Calculations on Sr2Pt4AgGe3 in P-4m2 with r²SCAN yield a formation energy from the elements of -0.74 eV atom⁻¹.

With SCAN+rVV10, we obtain for Cu1 P1 S3 in P4_2/mnm (at 8 GPa) a computed E_gap of 1.14 eV. When Cu1 P1 S3 (P42/mnm) at ambient pressure is measured, the band gap is 2.2 eV (298 K, UV-vis diffuse reflectance).

Calculations on Cu1 Si2 Ta1 in P4/nmm with r²SCAN yield a Re ε_r at 633 nm wavelength of 17 and an imaginary relative permittivity (2nk) at 633 nm of 30.

Calculations on Ga2 In2 P1 Sb3 in P3m1 with PBEsol yield a softest optical mode frequency at q = 0 (negative if unstable) of 26.10 cm⁻¹.

With r²SCAN, we obtain for Ca2 Cu2 Mn1 Pd5 in P4/mbm a cell volume per atom of 16.9 Å³ per atom.

With r²SCAN, we obtain for Fe4 Ta3 Ti1 in P4/mmm a formation energy from the elements of -0.09 eV atom⁻¹.

With r²SCAN, we obtain for Mo15 V1 in Cmmm a NN V–Mo separation of 2.70 angstrom and a d_NN(Mo–Mo) of 2.71 angstrom.

With HSE06 with spin–orbit coupling, we obtain for p-type conduction in Ba1 C1 I1 N1 O1 in Pnma a 900 K Seebeck coefficient when doped to 1e+18 carriers per cubic centimeter of 736 μV K⁻¹, a 900 K Seebeck coefficient when doped to 1e+19 carriers per cubic centimeter of 538 μV K⁻¹, a 900 K Seebeck coefficient when doped to 1e+20 carriers per cubic centimeter of 340 μV K⁻¹ and a 900 K Seebeck coefficient when doped to 1e+21 carriers per cubic centimeter of 147 μV K⁻¹.

With PBEsol, we obtain for Cs1 F5 Rb1 Sb1 in Amm2 (-1.6% biaxial strain in the (100) plane) a softest optical mode frequency at q = 0 (negative if unstable) of 25.04 cm⁻¹, a relative permittivity ε_r (electronic contribution, averaged over directions) of 2.496 and a direction-averaged n(0) of 1.580.

With r²SCAN, we obtain for YIr6Ge3Si in P-6m2 a silicon electric field gradient (EFG) asymmetry parameter of 0.00.

With r²SCAN+rVV10 with HSE06 band edges, we obtain for Ru(0001) on top of ZrO2(−111) (baddeleyite structure) a Schottky barrier to the conduction band of 1.75 eV.

Calculations on C4H5N3Se5 in P-1 with r²SCAN+D3(BJ) yield a cell volume per atom of 15.9 Å³ per atom.

Calculations on Cu1 Hf3 N4 in Pm-3m with HSE06 yield a cell volume per atom of 11.2 Å³ per atom.

Calculations on A15 V3Ir with r²SCAN yield an interband imaginary permittivity ε″ at 3 eV of 19 and an interband imaginary permittivity ε″ at 5 eV of 10.

With r²SCAN, we obtain for Mg1 O6 Ta2 in Pmn2_1 a formation energy relative to the convex hull of 77 meV/atom, a cohesive energy of the solid of 6.92 eV atom⁻¹, a density ρ of 7.55 g/cc and a formation energy with SOC of -3.060 eV atom⁻¹.

With r²SCAN+rVV10, we obtain for Be1 Br4 Tl2 in P2_1/m a NN Be–Br separation of 2.18 angstrom and a NN Tl–Br separation of 3.22 angstrom.

Calculations on glassy Ga12Ge6Te82 (at.%) with r²SCAN with HSE06's shift (remark: a learned potential made the glass) yield a RI at 1550 nm of 4.333.

With r²SCAN, we obtain for Ag2MnSnS4 in I-4 an average electron effective mass of 0.25 m₀.

Calculations on Rb3CuF7 in P4/mbm with r²SCAN yield a Rb 4p orbital occupancy per atom of 6.0, a barycentre of the filled part of the Rb 4p band referenced to the Fermi energy of -7.43 eV, a Cu 3d orbital occupancy per atom of 8.5, a barycentre of the filled part of the Cu 3d band referenced to the Fermi energy of -4.48 eV, a F 2p orbital occupancy per atom of 5.6 and a barycentre of the filled part of the F 2p band referenced to the Fermi energy of -2.10 eV.

Calculations on CaGeO3 perovskite in Pnma (temperature: 300, grain: 20) with r²SCAN yield a lattice thermal conductivity κ_L in the c direction at 300 K from the phonon BTE with the r2SCAN functional of 9.56 W/m-K.

Calculations on Mg on In's site in Mg2InPN4 in Pmn21 with r²SCAN with HSE06 band edges (remark: further charges may be stable) yield a ZPL (e⁻ capture at q = 0) of 2.49 eV, a relaxation energy for electron capture in charge state 0 of 0.55 eV, a mean phonon energy ħω for electron capture at q = 0 of 78 meV, a Huang–Rhys factor S (lower bound, electron capture, q = 0) of 7.1, a classical electron capture barrier for charge state 0 of 1.72 eV and a photoluminescence peak energy for radiative recombination of a conduction-band electron with the defect in charge state 0 of 1.94 eV.

Calculations on Dy2S3 in Pnma (at 600 K) with r²SCAN yield a median mean free path (MFP) of heat-conducting phonons of 9.6 nm, a median group velocity of heat-carrying phonons of 2.2 km s⁻¹ and a median τ_ph (heat carriers) of 3.9 ps.

Calculations on Al1 Bi1 Ga2 Se6 in C2/c with r²SCAN+rVV10 (remark: without LO-TO splitting) yield a highest Γ-point phonon frequency of 397 cm⁻¹.

Calculations on a Li-on-Hg substitution (Li_Hg) in ordered Mg0.5Hg0.5Te in I-42d (in the growth that favours it most) with r²SCAN+rVV10 with HSE06 band edges (remark: further charges may be stable) yield a formation energy E_f of the defect with charge +1 for a Fermi level at the top of the valence band of 1.11 eV, a formation energy E_f of the defect with charge 0 for a Fermi level at the top of the valence band of 0.99 eV and a formation energy E_f of the defect with charge -1 for a Fermi level at the top of the valence band of 1.06 eV.

With r²SCAN, we obtain for Re4 Si7 in Cm a stiffness coefficient c46 of 8.4 GPa.

Calculations on Cs2KCrF6 in Fm-3m with r²SCAN+U yield a formation energy relative to the convex hull of 0.0 meV/atom and a density ρ of 4.30 g/cc.

Calculations on B1 C1 K1 in P-6m2 with PET-OMat-S (machine-learned potential) yield a bulk modulus of 115 GPa.

With r²SCAN, we obtain for Cu1 O6 W1 Zn2 in P1 an average electron effective mass of 5.60 m₀.

Calculations on holes in Y2MgTe4 in C2/m with r²SCAN with spin–orbit coupling (remark: The undoped crystal's own electrons and holes change the coefficient by 10 μV/K or more up to 10¹⁸ per cm³ at 900 K, and the second set's often at heavier doping and lower temperature too. Those values hang on the gap, and on giving electrons and holes the same relaxation time. r2SCAN usually makes a gap too narrow. HSE06 gives these bands a gap of 1.25 eV) yield a (S²σ/τ)_max at T = 300 K of 5.8 ×10¹⁰ W/(m K² s), a (S²σ/τ)_max at T = 600 K of 18 ×10¹⁰ W/(m K² s) and a (S²σ/τ)_max at T = 900 K of 31 ×10¹⁰ W/(m K² s).

With r²SCAN, we obtain for In1 Pd12 Sn3 in P4/mmm an average Bader charge of Pd of -0.29 e, an average Bader charge of In of 0.84 e and an average Bader charge of Sn of 0.88 e.

Calculations on In6WO12 in R-3 (-1.5% biaxial strain in the (0001) plane) with PBEsol yield a cell volume per atom of 12.1 Å³ per atom. In experiments on unstrained In6WO12 (R-3), the volume is 12.19 Å³/atom (diffraction).

With r²SCAN, we obtain for PtCu4Au5 in P4/mmm a 5d-projected local density of states at the Fermi level per eV per platinum atom of 0.50, a 3d-projected local density of states at the Fermi level per eV per copper atom of 0.099 and a 5d-projected local density of states at the Fermi level per eV per gold atom of 0.11.